Computed values

Crystal, Space group, Case, Theory, Bandwidth of each component of the Ce³⁺ emission doublet at 300 K [meV]
AlCa₂O₃Br, P4/nmm, site: Ca2, a calculation of Ce³⁺'s light (r²SCAN+U ΔSCF and a learned potential's force constants), 154